{"compound": "MoS2", "space_group": "No. 166", "method": "rVV10", "mean atomic volume [Å³ per atom]": 18.4, "expt.": "MoS2 (R3m): volume = 17.68 Å³/atom (diffraction)"}
{"compound": "Pb2S3SeSn2", "space_group": "No. 65", "system": "under uniaxial strain of -0.5% in the [001] direction", "method": "r2SCAN meta-GGA", "mean atomic volume [Å³ per atom]": 26.3}
{"compound": "Ni5ScZn7", "space_group": "No. 44", "method": "r2SCAN meta-GGA", "mean atomic volume [Å³ per atom]": 13.1}
{"compound": "BiMg2O6Sc", "space_group": "No. 146", "method": "r2SCAN meta-GGA", "mean atomic volume [Å³ per atom]": 11.5}
{"compound": "CrSi", "space_group": "P213", "method": "DFT (PBEsol)", "mean atomic volume [Å³ per atom]": 11.8, "expt.": "volume = 12.33 Å³/atom (diffraction)"}
{"compound": "Sc2Fe3Si3", "space_group": "P4/nmm", "method": "r2SCAN meta-GGA", "mean atomic volume [Å³ per atom]": 14.5}
{"compound": "Ti2AuIn", "space_group": "P4/mmm", "method": "r2SCAN meta-GGA", "mean atomic volume [Å³ per atom]": 18.1}
{"compound": "PtSiZr", "space_group": "No. 62", "method": "DFT (PBEsol)", "mean atomic volume [Å³ per atom]": 16.1, "expt.": "volume = 16.17 Å³/atom (295 K, diffraction)"}
{"compound": "PdRh6V", "space_group": "No. 123", "method": "r2SCAN meta-GGA", "mean atomic volume [Å³ per atom]": 13.7}
{"compound": "MoNb3Ta2", "space_group": "No. 38", "method": "r2SCAN meta-GGA", "mean atomic volume [Å³ per atom]": 17.6}
{"compound": "antiperovskite Ca3OSn", "method": "CAM-B3LYP", "mean atomic volume [Å³ per atom]": 22.3, "expt.": "volume = 22.59 Å³/atom (diffraction)"}
{"compound": "GeN2OTi", "space_group": "No. 9", "method": "PBEsol+U", "mean atomic volume [Å³ per atom]": 15.6}